First-principles data

Within r2SCAN, Fe1 Mg1 Pd1 Rh1 (F4̄3m) is found to have a volume per atom of 14 Å^3/atom.

Within r2SCAN+U+rVV10, Cs3 I8 Mn2 (R3̄m) is found to have a volume per atom of 46 Å^3/atom.

Within r2SCAN, Fe1 Pd2 Sb2 (P6̄m2) is found to have a volume per atom of 18 Å^3/atom.

Within r2SCAN, Ruddlesden-Popper Ba₂ZrO₄ (I4/mmm) (under uniaxial strain of +1% in the [001] direction) is found to have a volume per atom of 17 Å^3/atom. In the lab, unstrained Ba2ZrO4 (I4/mmm) shows a volume of 17.16 Å³/atom (diffraction).

Al5 Cu6 Ta1 (Cmmm) was studied in PET-OMAD-S (machine-learned potential) (remark: doubtful: it relaxed to a cell whose proportions differ from the given one's by over 8%), where its volume per atom equals 13 Å^3/atom.

Within r2SCAN+D3(BJ), Cu2 Fr2 Te4 Ti1 (C222) is found to have a volume per atom of 33 Å^3/atom.

Within r2SCAN, Sr3MgTa2O9 (P-3m1) is found to have a volume per atom of 13 Å^3/atom.

Within r2SCAN, Ag2 Ir1 Mg2 (I4/mmm) is found to have a volume per atom of 16 Å^3/atom.

Within r2SCAN+rVV10, Cu1 Ge2 O6 Sn1 (R3) is found to have a volume per atom of 11 Å^3/atom.

Ag4 In1 Mg2 (P1) was studied in r2SCAN, where its volume per atom equals 20 Å^3/atom.

Nb3TaMo4 (P4/mmm) was studied in HSE06, where its volume per atom equals 16 Å^3/atom.

B2 Ge1 Mg1 O6 (R3̄) was studied in r2SCAN, where its volume per atom equals 9 Å^3/atom.

I3 In1 K2 (Immm) was studied in r2SCAN+rVV10, where its volume per atom equals 42 Å^3/atom.

ordered Zr₀.₂₅Ti₀.₇₅Se₂ (R3̄m) was studied in r2SCAN+rVV10, where its volume per atom equals 24 Å^3/atom.

Li1 Se2 Y1 (P3̄m1) was studied in PET-OMat-S+D3(BJ) (machine-learned potential), where its volume per atom equals 22 Å^3/atom.

Ir1 Ni1 Y6 (Pmc2₁) was studied in r2SCAN, where its volume per atom equals 27 Å^3/atom.